Calculated properties

| crystal | symmetry | system | method | remark | result | lab value |
|---|---|---|---|---|---|---|
| Be2C | No. 225 | - | r²SCAN | - | calculated electronic band gap 1.52 eV | - |
| HfAuSi | Pnma | - | r²SCAN | - | density ρ 13.16 g/cm^3; formation energy ΔE_cp relative to the most competing phases 33 meV atom⁻¹; cohesive energy 5.39 eV per atom; N(E_F) 0.38 per eV per atom | - |
| BiCrTeO6 | No. 163 | - | r2SCAN+U | - | formation energy from the elements -1.65 eV per atom | - |
| rock-salt SnAs | Fm-3m | - | PBEsol+SOC | - | calculated electronic band gap 0.00 eV | - |
| hexagonal Li3P | - | - | MS2 | - | volume per atom 14.4 Å^3/atom | volume = 14.63 Å³/atom (167 K, diffraction) |
| FeIrMn2 | No. 225 | uniaxial strain ∥ [001]: +1%, transverse dimensions constant | MS2 | - | DOS within ~0.2 eV of E_F 0.606 states/eV per atom; mean Fermi velocity ⟨v_F⟩ 3.758 10⁵ m/s; spin polarization P close to the Fermi level 84.64 %; maximum site-projected spin moment 3.276 μB | - |
| KAuS2 | P4/mbm | - | HSE06 | - | calculated lowest direct bandgap 2.40 eV | - |
| TiWVC2 | No. 160 | - | LDA | - | calculated electronic band gap 0.00 eV | - |
| PdTe5Se3 | No. 156 | - | r2SCAN+rVV10 | - | volume per atom 27.1 Å^3/atom | - |
| AgHgNO3 | No. 8 | - | r2SCAN+D4 | - | magnetization M 0.00 μ_B/atom | - |
| Rb2KMnF6 | I4/mmm | - | r2SCAN+U | - | density ρ 3.61 g/cm^3 | - |
| In2IBr | No. 38 | - | r2SCAN, of the electrons alone | - | optical birefringence 0.325; index of refraction (n) 2.901 | - |
| BaRu2Si2 | I4/mmm | - | r²SCAN | - | formation energy from the elements -0.69 eV per atom | - |
| O3-NaCrO2 | - | u: 7.7, double counting: following, kelvin: 600 | PBEsol+DMFT at 600 K with U = 7.7 eV | - | spectral weight on magnetic ions normalised to the total at the poorer edge of the DMFT energy gap, assigned 0 if there is no gap or a broad band sets it 80 % | - |
| RuSeS | No. 198 | - | r²SCAN | - | total (electronic + ionic) dielectric constant 19.3 | - |
| InBP2 | No. 160 | - | LDA | - | volume per atom 17.6 Å^3/atom | - |
| FeSn2 | I4/mcm | (101) surface, 10.2 Å film | WC | not the ground state | calculated electronic band gap 0.00 eV | - |
| Na3SnS3 | No. 148 | - | r2SCAN+rVV10 | - | formation energy from the elements -1.06 eV per atom | - |
| B3 BeTe | - | under biaxial strain of +2.25% in the (001) plane | PBEsol | - | mean long-wavelength refractive index 2.740; birefringence Δn (n_e − n_o) -0.050 | unstrained BeTe (F-43m): refractive index = 2.65 (at 589 nm) |
| Y3Ag2Al7 | R-3m | - | PBEsol with the coupling to phonons | - | γ 13.08 mJ/(mol K²) | - |
| RbCoCrF6 | F-43m | - | r2SCAN+U | - | formation energy from the elements -2.82 eV per atom | - |
| Au2TlBi | No. 38 | - | r²SCAN | - | magnetization M 0.00 μ_B/atom | - |
| Li2ICl | No. 156 | - | r²SCAN | - | volume per atom 26.5 Å^3/atom | - |
| NaSn2Sb2 | No. 164 | - | r²SCAN | - | magnetization M 0.00 μ_B/atom | - |
| Ta2MoN3 | No. 189 | - | MACE-MPA-0 (machine-learned potential) | - | lowest zone-centre optic mode frequency (negative when imaginary) 41.53 cm⁻¹ | - |
| FeNiSi2 | No. 4 | - | PBE | - | magnetization M 0.00 μ_B/atom | - |
| LaAuSi | Imma | - | r²SCAN | - | magnetization M 0.00 μ_B/atom | - |
| TlBiO2 | No. 13 | - | r2SCAN+rVV10 | - | density ρ 9.27 g/cm^3; cohesive energy 3.73 eV per atom | - |
| NH4PCl4 | P21 | - | r2SCAN+D4 | - | volume per atom 18.8 Å^3/atom | - |
| Cs2LiNbO4 | No. 36 | - | r2SCAN, static, by perturbation theory | - | static powder SHG coefficient 1.55 pm/V; static second-harmonic d coefficient for like polarizations in the most favorable direction 2.44 pm/V | - |
| Lu6FePb2 | No. 189 | - | r²SCAN | - | formation energy from the elements -0.33 eV per atom | - |
| MAX-phase Ti2CGe | - | - | LDA (VWN) | doubtful | DOS within ~0.2 eV of E_F 0.396 states/eV per atom | - |